Calculated properties

CuAg2PS4 (space group I-4), point defect V_S, in the growth regime where the defect forms most readily / r2SCAN with HSE06 band edges (remark: further charges may be stable) / ΔHf (EF = E_VBM + Eg/2): 1.20 eV
Mn3Pd4Sn (space group I4/mmm) / r²SCAN / worst-axis ρ0λ: 27.5 ×10⁻¹⁶ Ω m² / spin polarization P of the electric current: 27 %
BaRhGa2 (space group Pmmn) / r²SCAN / R at λ = 450 nm: 54 % / R at λ = 550 nm: 48 % / R at λ = 633 nm: 53 % / R at λ = 650 nm: 53 %
Zr3Mg (space group I4/mmm) / r2SCAN+D3(BJ) (remark: doubtful) / avg. Fermi velocity vF: 2.524 10⁵ m/s
Sn2NiCu4Ag (space group Pm), +2% biaxial (010) strain at constant perpendicular cell length / BLYP / DOS near EF (about ±0.2 eV): 0.389 states/eV per atom
ZnRhIrSi (space group F-43m), (1 1 0) surface, 4.2-Å-thick slab / PBEsol / computed band-gap energy: 0.00 eV
zinc-blende gallium nitride, +2.4% biaxial (110) strain at constant perpendicular cell length / PBEsol / static εr: 11.5; vs expt.: unstrained GaN (zincblende, F-43m): static permittivity 9.3
Y4GeSe3 (space group I4/mmm) / r²SCAN / wavelength of the reflectance dip: 730 nm / R at the reflectance dip: 22 %
Cu2SrO2 (space group I4_1/amd) / r²SCAN / αa (300 K): 29.0 ppm/K / linear thermal expansion coefficient αb at 300 K: 29.0 ppm/K / coefficient of thermal expansion (CTE) in the c direction at 300 K: -16.9 ppm/K
R3m NiS(11-20) on Fm-3m Cu(111) / r2SCAN+rVV10 / work of separation (WoS): 2.08 J/m2 / minimum interfacial distance: 2.29 Å
BiCa2SrP (space group P4/mmm) / r2SCAN+rVV10 / minimum calcium–phosphorus bond distance d_min: 2.70 Å / minimum strontium–phosphorus bond distance d_min: 2.86 Å / minimum strontium–bismuth bond distance d_min: 3.82 Å
Mn2Y2B2C (space group C2/m) / r²SCAN / cell volume per atom: 13.8 Å^3/atom
Ga4InAuSe8 (space group P-42m) / PET-OMAD-S (machine-learned potential) / second-order elastic constant C44: 24.38 GPa / Poisson's ratio (Voigt–Reuss–Hill average): 0.268 / isotropic aggregate VP: 3.342 km/s / polycrystalline shear wave velocity: 1.881 km/s / Debye temperature from elastic constants: 214.3 K
barium disulfide (BaS2) (space group Cmce) / HSEsol / cell volume per atom: 29.5 Å^3/atom; vs expt.: BaS2 (C2/c): volume 29.04 Å³/atom (diffraction)
La3PdGa5O14 (space group P321) / r²SCAN / computed band-gap energy: 2.27 eV
alpha-aluminum / r²SCAN / free-carrier plasma frequency: 12.4 eV / Fermi velocity vF (rms): 1.57 ×10⁶ m/s / density of states at the Fermi level for both spins: 0.38 per eV per atom / electron–phonon coupling constant λ: 0.38 / transport electron-phonon coupling constant: 0.31 / λtr-weighted median phonon energy: 28 meV; vs expt.: plasma energy 12.3 eV (Drude fit to optical data), electron–phonon coupling constant 0.39 (crystalline state)